Calculated properties

| compound | symmetry | system | functional | remark | result | measured |
|---|---|---|---|---|---|---|
| CdZn3Te4 | P-43m, no. 215 | inner-shell 2p3/2 electrons of Zn atoms | DFT-HSE06 | - | binding energy below the valence band edge 1018.70 eV | - |
| SrCdO2 | Pnma, no. 62 | - | Boltzmann transport with scattering in proportion to the density of states (r2SCAN's bands fitted to HSE06's, with spin-orbit coupling) | - | p-type Seebeck coefficient S (p = 10²¹ cm⁻³, T = 600 K, τ⁻¹ ∝ DOS) 155 uV/K | - |
| Ag2BiAuCl6 | P1, no. 1 | - | r2SCAN+rVV10 | - | occupied Au 5d band center relative to the valence band maximum -2.55 eV; occupation n_3p per Cl atom 5.5; occupied Cl 3p band center relative to the valence band maximum -2.88 eV | - |
| P42/mnm FeF2(110) on P41212 SiO2(100) | - | - | r2SCAN+rVV10 with HSE06 band edges | - | valence band lineup (FeF2 measured from SiO2) 3.22 eV; conduction band lineup (FeF2 measured from SiO2) -0.63 eV | - |
| Hf8Ni3Ag | P4/mmm, no. 123 | - | DFT-r2SCAN | - | DOS at E_F with SOC 0.65 per eV per atom | - |
| argutite (germanium(IV) oxide) | - | O monovacancy, in the growth that favours it most | r2SCAN with HSE06 band edges | further charges may be stable | E_f(q = +2, E_F = E_VBM) -2.64 eV; E_f(q = +1, E_F = E_VBM) -0.13 eV; E_f(q = 0, E_F = E_VBM) 2.31 eV | - |
| Y2Pd2Cu | Immm, no. 71 | - | DFT-r2SCAN | - | elastic shear modulus 22.9 GPa; modulus of elasticity in tension 63.9 GPa; Poisson's ratio (μ) 0.39; crystallographic density D_x 7.49 g/cm3; bulk modulus 101 GPa; universal anisotropy index A^U 1.6 | - |
| BiSnBS4 | P21, no. 4 | Pb on the Bi site, in the growth that favours it most | r2SCAN+rVV10 with HSE06 band edges | - | E_f(q = +1, E_F = E_VBM) 0.83 eV; E_f(q = -1, E_F = E_VBM) 1.24 eV | - |
| Sc3NbAl8 | R3m, no. 160 | - | DFT-r2SCAN | - | D(E_F) 0.40 per eV per atom | - |
| WMoTe2Se2 | P-6m2, no. 187 | at 300 K | r2SCAN+rVV10 | - | median v_g (heat carriers, lowest-κ direction) 1.3 km s⁻¹; median lifetime of phonons carrying heat along the worst-conducting direction 110 ps | - |
| α-aluminum(III) oxide | R-3c, no. 167 | pair made of La on the Al site and Zr on the Al site | DFT-r2SCAN | - | (+2/+3) defect level above the top of the valence band -0.49 eV; (+1/+2) defect level above the top of the valence band -0.06 eV; (0/+1) defect level above the top of the valence band 5.31 eV; (-1/0) defect level above the top of the valence band 6.18 eV | - |
| alpha-elemental tin | Fd-3m, no. 227 | - | DFT-r2SCAN | - | zero-point volume expansion 0.27 % of volume; V(300 K) 35.62 A^3/atom; mass density at 300 K 5.53 g/cm3; static bulk modulus B_0 43 GPa; 0 K bulk modulus 42 GPa; 300 K bulk modulus 42 GPa | volume = 34.19 Å³/atom (diffraction), density = 5.75 g/cm³ (grey tin, 293 K), bulk modulus = 42.6 GPa (α (diamond cubic)) |
| WMo3Se8 | P-6m2, no. 187 | -1.5% uniaxial strain along [11-20] | PET-OMAD-S+D3(BJ) (machine-learned potential) | - | E_strain 2.426 meV/atom; σ_uniaxial (tensile > 0) -2.800 GPa | - |
| La3RhO6 | R-3, no. 148 | - | DFT-r2SCAN | - | calculated band gap 1.72 eV | - |
| Na3Mg2FeO6 | C2/m, no. 12 | - | r2SCAN+U shifted to the HSE06 gap | - | zero-frequency electronic refractive index 2.19; electronic dielectric constant 4.79; real refractive index (589 nm) 2.45; static electronic birefringence 0.187; birefringence at a wavelength of 589 nm 0.294; direct absorption edge (α = 1 μm⁻¹) 2.79 eV | - |
| BaCaGe | Pnma, no. 62 | - | DFT-HSE06 | - | net magnetization 0.00 μB per atom | - |
| RbNdTe2 | R-3m | - | r2SCAN+rVV10 | - | frequency of the highest phonon mode 161 1/cm; zone-center wavenumber ν_LO of the highest longitudinal mode 161 1/cm; first moment of the normalized phonon density of states 89 1/cm; Debye temperature Θ_D based on the mean phonon frequency ⟨ω⟩ 171 K; largest phonon band gap 0 1/cm; vibrational zero-point energy 16.5 meV/atom | - |
| As2SeS2 | P21/c | As vacancy, site 4e at 0.29 0.67 0.98, in the growth that favours it most | r2SCAN+rVV10 with HSE06 band edges | - | E_f(q = +3, E_F = E_VBM) 1.08 eV; E_f(q = +2, E_F = E_VBM) 0.65 eV; E_f(q = +1, E_F = E_VBM) 0.41 eV; E_f(q = 0, E_F = E_VBM) 1.42 eV; E_f(q = -1, E_F = E_VBM) 2.23 eV; E_f(q = -2, E_F = E_VBM) 3.98 eV | - |
| Al2PAs | R-3m, no. 166 | +0.8% biaxial strain in the (0001) plane | DFT-r2SCAN | - | min. optical phonon freq. at Γ (imag. as negative) 81.54 1/cm | - |
| Sc4Ni2Zn5 | P2/m, no. 10 | - | DFT-r2SCAN | - | ratio of absorption cross-section to particle volume for a small sphere suspended in water at wavelengths of 400 to 700 nm 21 μm²/μm³; ratio of absorption cross-section to particle volume for a small sphere suspended in water at wavelengths of 700 to 1350 nm 4.9 μm²/μm³ | - |
| HfZrTi2Ni2Ru2 | P-4m2 | - | DFT-HSE06 | - | bulk modulus 185 GPa | - |
| C13H14BrNO2S2 | P-1, no. 2 | - | r2SCAN+rVV10 | - | hole effective mass at 8 degrees from the crystallographic a direction 7.7 m_0; hole band mass in a direction inclined at 6° to [001] 15 m_0; hole mass 7° off the (010) normal 31 m_0 | - |
| YScN2 | R3m, no. 160 | - | PET-MAD-S 1.6 (machine-learned potential) | - | isotropic shear modulus μ (Hill approximation) 133.8 GPa; Hill Young's modulus E_H 315.6 GPa; elastic tensor component C11 333.8 GPa; elastic tensor component C12 78.20 GPa; elastic tensor component C13 73.48 GPa; elastic tensor component C33 357.9 GPa | - |
| AgIn4 | I4/m, no. 87 | - | DFT-r2SCAN | - | elastic stiffness C16 1.3 GPa | - |
| A15 Mo3Pt | - | Pd on the Mo site, 2.08% Pd | DFT-r2SCAN | doubtful | N(E) within ~0.4 eV of E_F 0.959 states/eV per atom | - |
| FrMgNiF6 | Imma | - | DFT-HSE06 | - | calculated band gap 3.12 eV | - |
| Co2GaGe | Fm-3m, no. 225 | - | DFT-r2SCAN | - | elastic shear modulus 56.7 GPa; modulus of elasticity in tension 154 GPa; Poisson's ratio (μ) 0.36; crystallographic density D_x 9.17 g/cm3; bulk modulus 182 GPa; universal anisotropy index A^U 0.06 | - |
| Bi2MgPtO6 | P21/c, no. 14 | - | r2SCAN+SOC | - | intrinsic σ/τ along the most conductive axis at 900 K 0.00048 ×10¹⁸ per Ω m s; undoped conductivity-to-relaxation-time ratio in the second most conductive principal direction at 900 K 0.00032 ×10¹⁸ per Ω m s; undoped σ/τ along the least conducting axis at 900 K 0.00032 ×10¹⁸ per Ω m s | - |
| Fr2Ba2(CO3)3 | I213, no. 199 | - | DFT-r2SCAN | - | francium electric field gradient (V_zz) -8.43 ×10²¹ V/m²; Fr quadrupolar asymmetry parameter η_Q 0.00; barium electric field gradient (V_zz) 9.25 ×10²¹ V/m²; Ba quadrupolar asymmetry parameter η_Q 0.00; magnitude of e²qQ/h at the Ba site 52.8 MHz; highest Ba NQR frequency 26.4 MHz | - |
| Na3NiO3 | P-1, no. 2 | - | r2SCAN+U | - | elastic shear modulus 28 GPa; modulus of elasticity in tension 73 GPa | - |
| Pr2Co2Al | Immm | - | DFT-r2SCAN | - | Im ε_inter at ħω = 3 eV 13; Im ε_inter at ħω = 5 eV 6.7 | - |
| LaAuZn | P63/mmc | - | DFT-r2SCAN | - | calculated band gap with SOC 0.00 eV | - |